ordered CaZr<sub>0.5</sub>Ti<sub>0.5</sub>N<sub>2</sub> [P2/m] | r²SCAN (remark: has imaginary modes; without LO-TO splitting) | top optical phonon 664 cm-1
TlIO<sub>4</sub> [I4<sub>1</sub>/a] | r²SCAN (remark: without LO-TO splitting) | top optical phonon 824 cm-1
Cl [Cmce], at p = 2 GPa | BLYP+D3 (remark: without LO-TO splitting) | top optical phonon 431 cm-1; vs observed: Cl (Cmce) at ambient pressure: highest zone-centre phonon = 540 cm⁻¹ (15 K, Raman spectroscopy)
Ca2PtO4 [Cmmm] | GGA-PBEsol (remark: without LO-TO splitting) | top optical phonon 537 cm-1
SrGaSiH [P3m1], (10-10) biaxial strain, ε = +2.4% | r²SCAN (remark: without LO-TO splitting) | top optical phonon 1139 cm-1
SbNbO<sub>4</sub> [Cmc2<sub>1</sub>], (001) biaxial strain, ε = -1.6% | HSE (remark: without LO-TO splitting) | top optical phonon 925 cm-1
MnIrGa [I4mm], in the MnCoGa lattice | PET-OMat-S (machine-learned potential) (remark: without LO-TO splitting) | top optical phonon 278 cm-1
HfLu2Au [P4/mmm] | GGA-PBEsol (remark: without LO-TO splitting) | top optical phonon 112 cm-1
SrCoO<sub>3</sub> [Pna2<sub>1</sub>] | r2SCAN+U (remark: without LO-TO splitting) | top optical phonon 674 cm-1
MgSc<sub>2</sub>Pd<sub>3</sub> [P4/mmm], uniaxial ε_[110] = +3.6%, ε<sub>⊥</sub> = 0 | GGA-PBEsol (remark: without LO-TO splitting) | top optical phonon 271 cm-1
AgIn<sub>2</sub>AsS<sub>2</sub> [I-4m2], at p = 4 GPa | SevenNet-0 (machine-learned potential) (remark: without LO-TO splitting) | top optical phonon 290 cm-1
half-Heusler TiPtGe [F-43m], +2% uniaxial strain along [001], other dimensions held | GGA-PBEsol (remark: without LO-TO splitting) | top optical phonon 240 cm-1